| Formula | Symmetry | Case | Functional | Remark | Result | experiment |
|---|---|---|---|---|---|---|
| monoclinic As₂Te₃ (201) deposited on tetragonal HfO₂ (001) | - | - | r²SCAN+rVV10 with HSE06 band edges | - | valence offset (film less substrate) 3.61 eV; conduction offset (film less substrate) -2.03 eV | - |
| CaIn₂F₈ | C2/m | O at the F position, site 8j at 0.14 0.19 0.32 | HSE06 | further charges may be stable | transition level above valence band (0/-1) 4.00 eV; transition level below conduction band (0/-1) 2.90 eV | - |
| LiTaIrAl | F-43m | - | r²SCAN | - | nearest neighbours (Li–Al) 2.65 Å; nearest neighbours (Li–Ta) 2.65 Å; nearest neighbours (Ta–Ir) 2.65 Å | - |
| TaO₂ | I4₁/a | - | HSE06 | - | calculated least direct gap 1.60 eV; calculated band gap with spin-orbit coupling 1.32 eV; calculated least direct gap with spin-orbit coupling 1.58 eV | TaO2 (P42/mnm): band gap 0.3 eV (film, spectroscopic ellipsometry) |
| Au2AgIn2Sn | P-4m2 | -0.75% biaxial strain in the (001) plane | r²SCAN | - | strain normal to the (001) plane 1.252 % | - |
| MgHg₄Te₅ | I4̄m2 | conduction-band electrons | HSE06 + spin-orbit coupling | - | Seebeck coefficient at 600 K (doping 1e+18 per cm³) -165 μV/K; Seebeck coefficient at 600 K (doping 1e+19 per cm³) -78 μV/K | - |
| Ca3Ir2Cu2Si4 | Immm | - | r²SCAN | - | interband ε2 (3 eV) 8.2; interband ε2 (5 eV) 7.8 | - |
| Na5MnZr2F15 | Cmcm | - | r²SCAN+U | - | largest spin moment within a sphere 4.20 μB; mean spin splitting in the top 1 eV of filled states 0.001 eV; mean spin splitting in the bottom 1 eV of empty states 0.004 eV; best other order less best altermagnet 0.0 meV per magnetic atom | - |
| Ta₄CrC₄ | I4/m | - | PBEsol+DMFT | - | calculated band gap 0.00 eV | - |
| Mg4NbPt5 | P4/mmm | - | r²SCAN | - | unscreened plasma energy of free electrons 5.71 eV; least unscreened plasma energy over polarisations 5.28 eV; lowest plasmon 16.16 eV; plasmonic quality −ε1/ε2 at 633 nm 0.54; sunlight absorbed by an opaque piece 32 %; daylight through a 10 nm film 27 % | - |
| Ba₂MnHfSe₅ | Cmc2₁ | - | HSE06 | - | calculated least direct gap 1.56 eV; calculated band gap with spin-orbit coupling 1.40 eV | - |
| Li3ScBi2 | P-3m1 | - | HSE06 | - | volume 20.9 Å³ per atom | - |
| Zr3Rh4 | R-3 | - | r²SCAN | - | bulk modulus 181 GPa | - |
| Hf₂Pt₂In | P4/mbm | - | r²SCAN | - | interband ε2 (3 eV) 16; interband ε2 (5 eV) 10 | - |
| otavite (CdCO₃) | R3̄c | - | HSEsol | - | isotropic shear modulus 38.1 GPa; isotropic Young's modulus 103 GPa; isotropic Poisson's ratio 0.346; elastic constant C11 203 GPa; elastic constant C12 105 GPa; elastic constant C13 84.2 GPa | - |
| V₂RuGa | Immm | - | r²SCAN | - | quadrupole coupling size (Ru) 89.4 MHz; highest NQR line (Ru) 26.7 MHz; field gradient Vzz (Ga) 4.38 ×10²¹ V/m²; field gradient's asymmetry (Ga) 0.75; quadrupole coupling size (Ga) 18.1 MHz; highest NQR line (Ga) 9.87 MHz | - |